First-principles data

r2SCAN+rVV10 gives TbRbSe2 [R-3m] a root-mean-square displacement of rubidium along the c axis at 298 K of 0.113 Å, an rms displacement of Rb perpendicular to c at 298 K of 0.133 Å, a root-mean-square displacement of terbium along the c axis at 298 K of 0.100 Å, an rms displacement of Tb perpendicular to c at 298 K of 0.089 Å, a root-mean-square displacement of selenium along the c axis at 298 K of 0.096 Å and an rms displacement of Se perpendicular to c at 298 K of 0.095 Å.
DFT-r2SCAN gives SnAgHo [P6_3mc] a formation enthalpy of -0.65 eV atom⁻¹.
r2SCAN+U gives MgTi2P3O12 [R-3c] an on-site magnetic moment m_Ti of 0.37 μ_B.
DFT-HSE06 gives the (Al_Si–F_O) defect complex in zircon (ZrSiO4) a pair binding energy (positive if bound) for Al_Si× + F_O• ⇌ (Al_Si-F_O)• of 0.63 eV, a pair binding energy (positive if bound) for Al_Si′ + F_O• ⇌ (Al_Si-F_O)× of 1.04 eV and a pair binding energy (positive if bound) for Al_Si′ + F_O× ⇌ (Al_Si-F_O)′ of 0.70 eV.
DFT-r2SCAN gives Al2Au2Dy [P4/nmm] a shortest Au–Al distance of 2.45 Å and a shortest Dy–Al distance of 3.28 Å.
DFT-r2SCAN gives CaIr2P2 [P3221] a wavenumber of the highest-lying longitudinal polar phonon of 529 cm-1.
DFT-r2SCAN predicts that LaIrPdSi2 [I-4m2] has a density of states at the Fermi level with spin-orbit coupling of 0.71 per eV per atom.
DFT-r2SCAN predicts that Zr2Sc [C2/c] has a Drude plasma frequency of 2.87 eV, a √⟨v_F²⟩ of 2.81 ×10⁵ m/s, a ρλ of 18.3 ×10⁻¹⁶ Ω m², a lowest plasma frequency ω_p of 2.66 eV, a highest plasma frequency ω_p in any direction of 3.02 eV and a figure of merit ρλ along the optimal transport axis of 17.1 ×10⁻¹⁶ Ω m².
DFT-r2SCAN gives FeErB4 [Pbam] a largest sphere-integrated spin magnetic moment (4f moments omitted) of 1.52 μ_B, a mean spin-splitting energy over the uppermost 1 eV of the occupied bands of 0.041 eV, a splitting between spin-up and spin-down bands averaged over the bottom 1 eV of empty states of 0.037 eV and an energy of the lowest competing magnetic order relative to the lowest altermagnetic order of 2.4 meV per magnetic atom.
DFT-HSE06 gives K2C3O3N3H [Cmcm] a calculated band gap E_g of 5.89 eV. In the lab, it shows an optical gap of 4.94 eV (UV absorption cut-off edge).
DFT-r2SCAN gives Ni14CuGe [Amm2] a number of electrons in occupied 3d states per Ni atom of 8.8, a DOS-weighted average of E − E_F over occupied Ni 3d states of -2.25 eV, a number of electrons in occupied 3d states per Cu atom of 9.7, a DOS-weighted average of E − E_F over occupied Cu 3d states of -3.35 eV, a number of electrons in occupied 4s states per Ge atom of 1.5 and a DOS-weighted average of E − E_F over occupied Ge 4s states of -10.12 eV.
DFT-r2SCAN gives Sn2Au2Sr [P4/nmm] a formation enthalpy of -0.59 eV atom⁻¹.
DFT-r2SCAN gives Be4SiP4 [P-43m] a formation enthalpy of -0.25 eV atom⁻¹.
PET-OMat-S (machine-learned potential) gives Al5Ru6P [Immm] a G_Hill of 109.8 GPa, an aggregate Young's modulus Y (VRH) of 280.4 GPa, a polycrystalline Poisson's ratio ν (Hill average) of 0.277, a polycrystalline P-wave velocity of 6.645 km/s, a S-wave velocity of the polycrystalline material of 3.691 km/s and a θ_D from the mean sound velocity of 517.1 K.
DFT-r2SCAN predicts that monoclinic MoSm2O6 (600 K) has a lattice thermal conductivity (κ_l) along [100] of 1.7 W/m-K, a κ_ph ∥ b of 1.6 W/m-K and a c-axis lattice thermal conductivity of 2.0 W/m-K.
DFT-r2SCAN gives Rh4ZrHf2Mg [R-3m] a reflectance dip wavelength of 540 nm and a reflectance at the dip of 34 %.
DFT-r2SCAN gives Fe5Mn [P4/mmm] a formation enthalpy of 0.06 eV atom⁻¹.
r2SCAN+rVV10 gives C13H12Cl2FeN3O3 [P-1] an electron effective mass m* of 43.00 m_e.
DFT-HSE06 predicts that interstitial Ga in chalcopyrite InGaP2 [I-42d] (remark: further charges may be stable) has an E(2+/3+) - E_VBM of 0.29 eV, an E_CBM - E(2+/3+) of 1.68 eV, an E(+/2+) - E_VBM of 0.60 eV, an E_CBM - E(+/2+) of 1.36 eV, an E(0/+) - E_VBM of 1.95 eV and a donor ionization energy (0/+) of 0.01 eV.
r2SCAN shifted to the HSE06 gap predicts that UCr2Rb2O10 [P-1] has a long-wavelength index of refraction of 1.87, an ε_inf of 3.51, a refractive index n (λ = 589 nm) of 1.93, an optical anisotropy Δn in the long-wavelength limit of 0.085, a birefringence (λ = 589 nm) of 0.095 and a ν_d of 20.
DFT-r2SCAN gives Sn2Ag2Mg2Y [R-3m] a Drude plasma frequency of 4.41 eV, a √⟨v_F²⟩ of 7.82 ×10⁵ m/s, a ρλ of 21.8 ×10⁻¹⁶ Ω m², a lowest plasma frequency ω_p of 4.36 eV, a highest plasma frequency ω_p in any direction of 4.43 eV and a figure of merit ρλ along the optimal transport axis of 20.5 ×10⁻¹⁶ Ω m².
DFT-r2SCAN predicts that Ag5YCa4 [P4/mmm] has an interband part of Im ε(ω) at a photon energy of 3 eV of 4.0 and an interband part of Im ε(ω) at a photon energy of 5 eV of 3.0.
DFT-r2SCAN predicts that SnBi5S5 [C2/m] has a cell volume per atom of 28.2 A^3/atom.
DFT-r2SCAN gives GaPdZr2 [P4/mmm] a spectral reflectance R(λ) at 450 nm of 40 %, a spectral reflectance R(λ) at 550 nm of 54 %, a spectral reflectance R(λ) at 633 nm of 62 % and a spectral reflectance R(λ) at 650 nm of 63 %.
DFT-r2SCAN gives NiPdF6 [R-3] (under +2.25% shear between [0001] and [11-20]) a lowest optical-branch frequency at the BZ center (negative for an imaginary mode) of 161.1 cm-1.
DFT-r2SCAN predicts that ZnAg2GeSe4 [I-4] has a K_0 of 56 GPa.
DFT (LDA) gives Ge11C (100) [C2] (12.2-Å-thick slab) (remark: doubtful: it includes the strain energy of another functional's geometry) a specific surface energy of 0.76 J/m^2.
r2SCAN+rVV10 with HSE06 band edges gives CsCl-type HoMg(111) on a rhombohedral AlF3(0001) substrate (remark: this method failed a lab check: a barrier's change between two metals on one substrate; 4f levels left out) a φ_Bn of 1.92 eV and a φ_Bp of 8.83 eV.
DFT-r2SCAN gives Re3Gd2B6 (11-1) [C2/c] (B termination above Gd) a directionally averaged tensile surface stress of 2.8 N/m.
DFT-HSE06 predicts that Sc3La2P4As [Imm2] has a density of electronic states g(E) within roughly 0.2 eV on either side of the Fermi level of 0.058 states/eV per atom.
DFT-r2SCAN predicts that AuNiBaP [P4/nmm] has a worst-axis ρ_0λ of 75.1 ×10⁻¹⁶ Ω m².
DFT-HSE06 predicts that Cd2Ge2AsP3 [C2] (+2% axial strain along [100] at fixed cross-section) has a lowest optical-branch frequency at the BZ center (negative for an imaginary mode) of 63.30 cm-1.